TiSrO₃ (space group Imma) by r²SCAN (remark: has imaginary modes) => electronic permittivity 5.65, refractive index 2.38, birefringence 0.003, reflectance below the gap 0.166, electronic polarisability 8.64 Å³ per formula unit, highest polar longitudinal frequency 768 cm-1 [observed: TiSrO3 (Pm-3m): refractive index = 2.409 (single crystal, at 589 nm); TiSrO3 (cubic perovskite, Pm-3m): electronic permittivity = 5.1 (single crystal, ellipsometry); TiSrO3 (phase not stated): size of the birefringence = 0.001 (single crystal, 99% 18O-substituted, ferroelectric, approximate low-temperature maximum, zero field, rotating analyzer)]
NiCr₃ (space group Pm-3n), biaxial ε∥ = -1%, (001) plane by PBEsol => density of states within about 0.2 eV of the Fermi level 1.413 states/eV per atom, energy relative to the unstrained cell 4.054 meV/atom, mean in-plane stress, positive in tension -5.907 GPa
Sr4SbPO (space group I4mm) by r²SCAN+rVV10 => bulk modulus 48 GPa
Ag₂Y₂Te₃Se (space group Cm) by r²SCAN + SOC (remark: The undoped crystal's own electrons and holes change the coefficient by 10 μV/K or more up to 10¹⁸ per cm³ at 900 K, and the second set's often at heavier doping and lower temperature too. Those values hang on the gap, and on giving electrons and holes the same relaxation time. r2SCAN usually makes a gap too narrow. HSE06 gives these bands a gap of 1.23 eV) => undoped Seebeck coefficient (best conducting, 600 K) -126 μV/K, undoped Seebeck coefficient (best conducting, 900 K) -140 μV/K, undoped Seebeck coefficient (second, 600 K) 164 μV/K, undoped Seebeck coefficient (second, 900 K) 111 μV/K, undoped Seebeck coefficient (third, 600 K) 625 μV/K, undoped Seebeck coefficient (third, 900 K) 430 μV/K
VO₅P (space group P4/n), point defect Cl_O, 2c position, (x, y, z) = (0.25, 0.25, 0.75) by r²SCAN+rVV10 with HSE06 band edges (remark: further charges may be stable) => zero phonon line (hole capture at charge 0) 1.56 eV, relaxation energy (hole capture at charge 0) 0.50 eV, mean phonon energy (hole capture at charge 0) 96 meV, lower bound on the Huang Rhys factor (hole capture at charge 0) 5.2, classical barrier to nonradiative capture (hole capture at charge 0) 0.56 eV, emission peak if radiative (hole capture at charge 0) 1.06 eV
In₂Ni₂Ca₃ (space group Pbcm) by r²SCAN => states at the Fermi level 0.58 per eV per atom
B2 RhY by r²SCAN => density 7.99 g/cm³, energy above competing phases -81 meV/atom, cohesive energy 5.65 eV/atom, states at Fermi level 0.44 per eV per atom
Ga₂Ag₂ScSr (space group P-3m1), uniaxial strain ∥ [0001]: +1.5% by PBEsol => volume 21.8 Å³ per atom